First-principles data

| crystal | symmetry | system | experiment | method | remark | maximum zone-center phonon frequency (no LO-TO splitting) [1/cm] |
|---|---|---|---|---|---|---|
| beta-GaTe | - | applied [11-20]–[1-100] shear of +1.8% | GaTe (P63/mmc): highest zone-centre phonon = 287 cm⁻¹ (by Raman spectroscopy, on a film) | r2SCAN+D3(BJ) | without LO-TO splitting | 288 |
| YScIn2O6 | R3 | - | - | r2SCAN meta-GGA | without LO-TO splitting | 611 |
| ZrSnPt3Se10 | P3m1, No. 156 | under 1.5 GPa pressure | - | rVV10 | without LO-TO splitting | 244 |
| CaZnZr2N4 | Cmcm | - | - | r2SCAN meta-GGA | without LO-TO splitting | 770 |
| ZrCoGe2 | P4/nmm, No. 129 | - | - | GGA-PBEsol | without LO-TO splitting | 312 |
| Ti2Sn | P6_3/mmc, No. 194 | under 4 GPa pressure | - | GGA-PBEsol | without LO-TO splitting | 301 |
| Al3As2Sb | P-3m1 | - | - | PET-OMat-S (machine-learned potential) | without LO-TO splitting | 296 |
| MoRh3Al2 | P4/mmm, No. 123 | - | - | r2SCAN meta-GGA | without LO-TO splitting | 391 |
| CuGaBr4 | I-4, No. 82 | - | - | AM05 | without LO-TO splitting | 255 |
| In3AlP3Sb | Pmm2, No. 25 | +3% equibiaxial strain in (100) | - | PET-OMat-S+D3(BJ) (machine-learned potential) | without LO-TO splitting | 363 |
| K6Na6BiP3 | Cm, No. 8 | - | - | PET-MAD-S 1.6 (machine-learned potential) | without LO-TO splitting | 209 |
| In3PtAu2 | P4/mmm | - | - | DFT-LDA | without LO-TO splitting | 177 |